First-principles data

We ran r2SCAN+rVV10 on LiGaP2Se6 (P-31c) and found that its volume is 23.0 Å3/atom.
When TlCuScSe3 (P21/m, monoclinic) is calculated with r2SCAN+rVV10, the volume is 24.2 Å3/atom.
When SrHfPt (P4/nmm) is calculated with DFT-PBEsol, the volume is 26.4 Å3/atom.
When a random alloy of PbSe0.378S0.622 (Fm-3m) is calculated with r2SCAN+rVV10, the volume is 27.2 Å3/atom.
We ran rev-vdW-DF2 on W3S2Se2Te2 (P3m1, trigonal) (P3m1 site ordering, fraction of unlike pairs = 8%) and found that its volume is 21.7 Å3/atom.
When SrZnGa3 (I4mm, tetragonal) is calculated with DFT-r2SCAN, the volume is 20.4 Å3/atom.
When CrCo2Ge (Fm-3m) is calculated with SevenNet-l3i5 (machine-learned potential), the volume is 11.8 Å3/atom.
When SrAgBi (P63/mmc) is calculated with r2SCAN+rVV10, the volume is 29.5 Å3/atom. Experimentally, it has a volume of 29.10 Å³/atom (diffraction).
When Cu3NbTe2S2 (Cmm2, orthorhombic) is calculated with DFT-r2SCAN, the volume is 23.5 Å3/atom.
When CdCr2Se3S (Imm2) is calculated with DFT-r2SCAN, the volume is 21.7 Å3/atom.
We ran DFT (LDA) on Sr2CaPbTe4 (P2/m, monoclinic) (+0.5% axial strain in the [001] direction) and found that its volume is 33.4 Å3/atom.
When Zr4Cu3 (I4/mmm, tetragonal) is calculated with EAM (force field), the volume is 18.3 Å3/atom.
When Zr3NiCu2 (Cmmm, orthorhombic) is calculated with DFT-r2SCAN, the volume is 17.0 Å3/atom.
We ran DFT-r2SCAN on Ag2O3 (Fdd2) (-2% biaxial strain in the (100) plane) and found that its volume is 12.2 Å3/atom. As measured, unstrained Ag2O3 (Fdd2) has a volume of 12.36 Å³/atom (diffraction).
We ran DFT-r2SCAN on HfNi2Si2 (I4/mmm, tetragonal) and found that its volume is 13.3 Å3/atom.
We ran DFT-r2SCAN on WTiV2C4 (Pmm2, orthorhombic) and found that its volume is 9.9 Å3/atom.